Compound, Symmetry, System, Functional, Remark, Atomic volume [Å^3/atom], experiment
KIn₂PuI₆, R3, -, r2SCAN+U, -, 48, -
Rh2NiCuAl4, Amm2, at 20 GPa, SevenNet-l3i5 (machine-learned potential), -, 12, -
SnB₂TiS₆, R3̄, +0.5% biaxial strain in the (0001) plane, HSEsol, -, 20, -
gold difluoride, Immm, -, r2SCAN+rVV10, -, 15, -
Er₂BiTe, R3̄m, at 4.5 GPa, GGA-PBEsol, -, 28, -
La₂TaVN₅, P2₁, -, r²SCAN, -, 14, -
C₁₈H₁₆FN, P1̄, -, r2SCAN+rVV10, -, 9, -
ZrTaHf6, Amm2, -, HSEsol, -, 22, -
SrCuAgGeS₃Se, P1, at 8 GPa, HISS, doubtful: this method may have relaxed the cell to another structure than the given one, 20, -
Pb₃WO₆, C2/c, -, r2SCAN+rVV10, -, 16, -
Ca₃Cu₂O₅, Immm, -1% biaxial strain in the (010) plane, r²SCAN, -, 12, -
cubic lithium zinc antimonide, -, -, r²SCAN, -, 21, -
ordered Hf₀.₅Zr₀.₅N, P6₃/mmc, -, r²SCAN, -, 12, -
WFeP₂, P6₃/mmc, -, r²SCAN, -, 13, -
GeSnC, P3̄m1, -, r2SCAN+rVV10, -, 18, -
dolomite CaMgC₂O₆, R3̄, +1% uniaxial strain along [0001], GGA-PBEsol, -, 11, "unstrained CaMgC2O6 (R-3): volume = 10.67 Å³/atom (297 K, diffraction)"